According to RPBE, sylvanite (AgAuTe4) has a volume per atom of 32.1 A^3/atom. In the lab, it shows a volume of 27.81 Å³/atom (diffraction).

At the r2SCAN+rVV10 level, Sr6IrBi2 (space group P-62m) shows a volume per atom of 35.3 A^3/atom.

According to GGA-PBEsol, Sr4As2ClBr (space group P-1) (at 6 GPa) has a volume per atom of 26.9 A^3/atom.

According to PET-MAD-S 1.6+D3(BJ) (machine-learned potential), SiF4 (space group C2/c) has a volume per atom of 14.1 A^3/atom. As measured, SiF4 (I-43m) has a volume of 15.83 Å³/atom (diffraction).

According to OFR2, weissbergite (thallium antimony sulfide) has a volume per atom of 26.6 A^3/atom. In the lab, it shows a volume of 26.66 Å³/atom (diffraction).

At the r2SCAN+U level, YNiNbO5 (yttrium nickel niobium oxide) (space group Imm2, orthorhombic) shows a volume per atom of 14.7 A^3/atom.

According to HSE, the Co-Ni-Cu-Al compound Co2NiCu2Al5 (space group Cm, monoclinic) has a volume per atom of 13.1 A^3/atom.

According to PET-OMat-S+D3(BJ) (machine-learned potential), BaScAuTe3 (barium scandium gold telluride) (space group Cmcm, orthorhombic) (-2.4% biaxial strain parallel to (001)) has a volume per atom of 28.3 A^3/atom.

According to SCAN, cubic silver orthophosphate (+1.6% [001] uniaxial strain) has a volume per atom of 13.5 A^3/atom. Measurements on unstrained Ag3PO4 (P-43n) find a volume of 13.68 Å³/atom (diffraction).

At the DFT-LDA level, the Y-Cu-Zn compound YCu4Zn2 (space group I4/mmm, tetragonal) shows a volume per atom of 13.8 A^3/atom.

According to r²SCAN, a randomly substituted solid solution of ZnO0.033S0.967 (space group P6_3mc, hexagonal) has a volume per atom of 19.3 A^3/atom.

According to r²SCAN, Mo2Ir3B5 (molybdenum iridium boride) (space group Imm2, orthorhombic) has a volume per atom of 10.6 A^3/atom.

At the r²SCAN level, W5Ge3 (tungsten germanide) (space group I-4m2, tetragonal) shows a volume per atom of 17.0 A^3/atom.

At the r2SCAN+D3(BJ)-ATM level, La4AsPI4 (space group C2/m) shows a volume per atom of 36.2 A^3/atom.

According to MS2, chalcopyrite copper gallium diselenide has a volume per atom of 21.7 A^3/atom. Measurements on it find a volume of 21.76 Å³/atom (293 K, diffraction).

At the BEEF-vdW level, Ba4PC (space group P2/m) shows a volume per atom of 45.8 A^3/atom.

At the HSE12s level, Ti3NbMoSi3 (titanium niobium molybdenum silicide) (space group P4mm, tetragonal) shows a volume per atom of 15.2 A^3/atom.

According to r²SCAN, SrPt2SnSi (strontium platinum tin silicide) (space group P4/nmm, tetragonal) has a volume per atom of 20.5 A^3/atom.

According to r²SCAN, calcium peroxide (space group Immm, orthorhombic) (non-spin-polarized) has a volume per atom of 12.7 A^3/atom.

At the r2SCAN+rVV10 level, Pb3O2 (lead oxide) (space group Pmmn, orthorhombic) shows a volume per atom of 22.0 A^3/atom.

According to GGA-PBEsol, TeO3 (space group R-3c) (-1.6% uniaxial strain along [0001]) has a volume per atom of 11.7 A^3/atom. When unstrained TeO3 (R-3c) is measured, the volume is 11.35 Å³/atom (diffraction).

At the DFT-LDA level, Cs2GeCl3Br (space group I4mm, tetragonal) shows a volume per atom of 31.9 A^3/atom.

According to SevenNet-l3i5 (machine-learned potential), the Ti-Ag compound Ti3Ag5 (space group Amm2, orthorhombic) has a volume per atom of 17.4 A^3/atom.

At the r²SCAN level, La3GdZr4O14 (lanthanum gadolinium zirconium oxide) (space group R-3m, rhombohedral) shows a volume per atom of 14.1 A^3/atom.

At the r²SCAN level, YRhB2O6 (space group C2/c) shows a volume per atom of 9.2 A^3/atom.

At the r²SCAN level, the Ir-Ni-Pt-Ag compound Ir2Ni3Pt9Ag2 (space group I4/mmm, tetragonal) (remark: doubtful) shows a volume per atom of 14.6 A^3/atom.

According to r²SCAN, AgIn2AsS2 (space group I-4m2, tetragonal) has a volume per atom of 25.9 A^3/atom.

At the GGA-PBEsol level, NbTiPd2Cu2Al2 (space group P-4m2, tetragonal) shows a volume per atom of 14.3 A^3/atom.

According to r2SCAN+U+rVV10, Cs3NaMn2I9 (cesium sodium manganese iodide) (space group P-3m1, trigonal) has a volume per atom of 39.9 A^3/atom.

At the r²SCAN level, BaSnO3 (space group R-3) shows a volume per atom of 16.2 A^3/atom. As measured, BaSnO3 (Pm-3m) has a volume of 13.87 Å³/atom (diffraction).

At the r²SCAN level, In4AlN5 (indium aluminum nitride) (space group Imm2, orthorhombic) shows a volume per atom of 14.4 A^3/atom.

At the r2SCAN+U level, Tl2MgFeF6 (thallium magnesium iron fluoride) (space group Immm, orthorhombic) shows a volume per atom of 14.1 A^3/atom.